Calculated properties

compound & symmetry & method & volume [Å³/atom] & experiment \\
\hline
CaPdO3 & P63mc & PET-OMAD-S (machine-learned potential) & 13.2 & - \\
intermetallic SrAuIn & Pnma, No. 62 & HSE & 26.6 & - \\
Tc2C & P63/mmc & r²SCAN & 11.3 & - \\
intermetallic Hf$_2$In$_4$Ga & P4/mbm, No. 127 & r²SCAN & 22.2 & - \\
LiWSbO$_6$ & Pna2$_1$, No. 33 & r²SCAN & 12.4 & - \\
nickel tantalum oxide NiTaO$_4$ & I4$_1$md, No. 109 & r2SCAN+U & 10.7 & - \\
LaSiBO$_5$ & P2$_1$/c, No. 14 & HSE & 11.6 & LaSiBO5 (P31): volume = 11.33 Å³/atom (diffraction) \\
LiTlTeSe$_3$ & Cmcm, No. 63 & r2SCAN+rVV10 & 25.0 & - \\